Calculated properties

Calculations on K2ZrSnSe4 (P2/m, monoclinic) with r²SCAN+rVV10 yield a states at Fermi level with spin-orbit coupling of 0.04 per eV per atom.
Calculations on LaGaSe2 (Pmc21, orthorhombic) with DFT-HSE06 yield a calculated least direct gap of 1.61 eV and a calculated band gap with spin-orbit coupling of 0.96 eV.
With r²SCAN+rVV10, we obtain for CH5PO3N2 (P-1) an energy above hull of 95 meV/atom, a cohesive energy of 4.38 eV/atom and a density of 1.99 g/cm³.
Calculations on HfMo2 (Fd-3m, cubic) with vdW-DF3-opt2 yield a net moment of 0.0 μB per atom.
With DFT-r2SCAN, we obtain for Cu2MnS3 (Fdd2, orthorhombic) an elastic constant (C44) of 26.5 GPa, an elastic constant (C55) of 26.9 GPa and an elastic constant (C66) of 11.1 GPa.
With DFT-r2SCAN, we obtain for SrRuAs2 (P4/nmm) an energy of formation of -0.8 eV per atom.
Calculations on the (31-1) surface of Mg3Au6Cd (P21/m) with DFT-r2SCAN yield a work function of 4.3 eV.
Calculations on hafnium tritelluride (HfTe3) (P21/m, monoclinic) with r²SCAN+rVV10, from the Fermi surface yield a mean plasma frequency of 3.61 eV.
Calculations on BaAgP3O9 (P212121, orthorhombic) with DFT-r2SCAN yield a gap slope with pressure of -7.7 meV/GPa, a calculated gap slope with log volume of 0.31 eV, a calculated least direct gap slope with log volume of 0.07 eV and a hydrostatic bulk modulus of 39.8 GPa.
With HSE12, we obtain for molybdenum monocarbide (MoC) (Cmcm, orthorhombic) (pressurized to 12 GPa) a density of states within about 0.2 eV of the Fermi level of 0.327 states/eV per atom and a mean Fermi velocity of 8.123 10⁵ m/s.
With DFT-r2SCAN, we obtain for Y3Zn4Si2 (C2/m, monoclinic) a permittivity at 633 nm (ε1) of -1.2 and a permittivity at 633 nm (ε2) of 15.
Calculations on Ca2LaRuC4 (C2/m, monoclinic) with DFT-r2SCAN yield a states at the Fermi level of 0.34 per eV per atom.
With r²SCAN+rVV10 shifted to the HSE06 gap, we obtain for K5EuTaP4 (Cc, monoclinic) a refractive index at 589 nm (along b) of 2.31, a refractive index at 589 nm (at 37° from a) of 2.39 and a refractive index at 589 nm (at 33° from c) of 2.51.
With DFT-r2SCAN, we obtain for the (110) surface of Ca8Ga2Si (C2/m) (9.9 Å film) a surface energy of 0.7 J/m².
Calculations on holes in Rb2(H3PO4)(SeO4) (Pc) with r²SCAN with spin–orbit coupling (remark: The holes are so heavy that they may hop rather than move in bands, which the calculation assumes) yield a Seebeck coefficient at 600 K (doping 1e+18 per cm³) of 790 μV/K, a Seebeck coefficient at 600 K (doping 1e+19 per cm³) of 591 μV/K, a Seebeck coefficient at 600 K (doping 1e+20 per cm³) of 393 μV/K and a Seebeck coefficient at 600 K (doping 1e+21 per cm³) of 194 μV/K.
Calculations on CdSbSe2Cl (C2/m, monoclinic) with r²SCAN+rVV10 yield an energy above hull of 12 meV/atom, a cohesive energy of 2.87 eV/atom, a density of 5.42 g/cm³ and a formation energy with spin-orbit coupling of -0.701 eV/atom.
Calculations on TlPuI4 (C2/m, monoclinic) with r²SCAN+rVV10 yield a volume of 44 Å³ per atom.
Calculations on Li5TaO5 (C2/m, monoclinic) with DFT-r2SCAN yield an elastic constant (C11) of 177 GPa, an elastic constant (C12) of 75.1 GPa, an elastic constant (C13) of 32.0 GPa, an elastic constant (C22) of 298 GPa, an elastic constant (C23) of 51.5 GPa and an elastic constant (C33) of 233 GPa.
With DFT-r2SCAN, we obtain for RhZn3 (P63/mmc, hexagonal) an electrons per atom (filled shells, Rh 4d) of 8.9, a band centre from the Fermi level (filled shells, Rh 4d) of -2.54 eV, an electrons per atom (filled shells, Zn 3d) of 10 and a band centre from the Fermi level (filled shells, Zn 3d) of -7.72 eV.
With DFT-r2SCAN, we obtain for K3Y2ScO6 (C2/m, monoclinic) an electron density of states mass of 1.4 m_e, an effective density of conduction states at 300 K of 4.1e+19 per cm³, a distance to the next conduction band of 0.67 eV, a hole mass of 2.3 m_e, a hole density of states mass of 4.5 m_e and an effective density of valence states at 300 K of 2.4e+20 per cm³.
Calculations on Ag2Ta4O11 (R-3c, rhombohedral) with r²SCAN with HSE06 band edges yield a n type limit below conduction band of 2.11 eV.
Calculations on Cu(111) on LiNbO3(11−20) (lithium niobate structure) with r²SCAN+rVV10 with HSE06 band edges yield an electron barrier of 0.743 eV.
Calculations on ReO3-type tungstia (pressurized to 20 GPa) with MS-B86bl yield a volume of 13 Å³ per atom. When WO3 (P21/c) at ambient pressure is measured, the volume is 13.24 Å³/atom (diffraction).
Calculations on Cd5ZnBr12 (C2/m) with r²SCAN+rVV10 yield a volume of 28 Å³ per atom.
Calculations on SrPt2Ga2 (I4/mmm, tetragonal) with DFT-r2SCAN yield a mean Bader charge (Sr) of 1.44 e, a mean Bader charge (Pt) of -1.28 e and a mean Bader charge (Ga) of 0.56 e.
Calculations on AgGa4AlSe8 (P-42m, tetragonal) with HISS+SOC (remark: without LO-TO splitting) yield a top optical phonon of 377 cm⁻¹.
Calculations on TiNiGe (P-6m2, hexagonal) (in the TiIrGe lattice) with DFT-PBEsol (remark: doubtful) yield a net moment of 0.0 μB per atom.
Calculations on Mn2Pd3Ag (P4/mmm, tetragonal) with r²SCAN with spin–orbit coupling yield a magnetic anisotropy constant of -0.66 MJ/m³ and a magnetic anisotropy energy of -0.19 meV per magnetic atom.
Calculations on PtRuO4 (I41md, tetragonal) with r²SCAN shifted to the HSE06 gap yield a refractive index at 589 nm (across c) of 4.18 and a refractive index at 589 nm (along c) of 4.09.
Calculations on Cd2ZnSeTeS (Cc) with DFT-PBEsol yield a longitudinal speed of sound in a polycrystal of 3.796 km/s, a transverse speed of sound in a polycrystal of 1.839 km/s and an elastic Debye temperature of 206.1 K.
Calculations on YMnGaO5 (Pbam) (at 300 K) with r²SCAN+U yield a lattice thermal conductivity within one 100 nm grain (a) of 4.6 W/(m K), a lattice thermal conductivity within one 100 nm grain (b) of 6.3 W/(m K) and a lattice thermal conductivity within one 100 nm grain (c) of 8.2 W/(m K).
With DFT-r2SCAN, we obtain for Hf2Sn (I4/mcm, tetragonal) (remark: doubtful: two programs disagree under PBEsol) an extinction coefficient at 589 nm of 2.350.